First-principles data

| Compound | Symmetry | Case | experimental value | Theory | V/N [Å3/atom] |
|---|---|---|---|---|---|
| cubic SnCsCl3 | Pm-3m | - | volume 33.35 Å³/atom (diffraction) | rev-vdW-DF2 | 34 |
| MoAs2 | C2/m | 10 GPa | MoAs2 (C2) at ambient pressure: volume 16.77 Å³/atom (diffraction) | optPBE-vdW | 16 |
| SnTaSe2 | P63/mmc | - | - | HISS | 23 |
| ScF3 | Pm-3m | - | volume 16.15 Å³/atom (300 K, diffraction) | revTPSS | 17 |
| Ca3Si4P6 | P21/m | - | - | r2SCAN | 21 |
| CdAg2GeTe2Se2 | C2 | - | - | BLYP+D3(BJ) | 28 |
| Pb5Ba3O8 | I4mm | - | - | SevenNet-0+D3(BJ) (machine-learned potential) | 20 |
| IrCoMnNb | Pmmm | - | - | r2SCAN | 15 |
| YCoHfN3 | Cm | - | - | r2SCAN | 14 |
| Cu2Sr3Sb4 | C2/m | - | - | r²SCAN+rVV10 | 28 |
| CdSiBi2 | I-42d | - | - | r²SCAN+SOC | 34 |
| Cd3MgTe4 | P-43m | - | - | r2SCAN | 35 |
| cubic perovskite NbSrO3 | Pm-3m | 15 GPa | NbSrO3 (Pnma) at ambient pressure: volume 13.07 Å³/atom (diffraction) | PBEsol | 12 |
| RhPtW6 | P4/mmm | under uniaxial strain of +1% in the [001] direction | - | PET-OMat-S (machine-learned potential) | 16 |
| alpha-BaZn2As2 | Pnma | - | volume 23.19 Å³/atom (diffraction) | optB88-vdW | 24 |
| Ni6SrGe4 | P-6m2 | - | - | r2SCAN | 14 |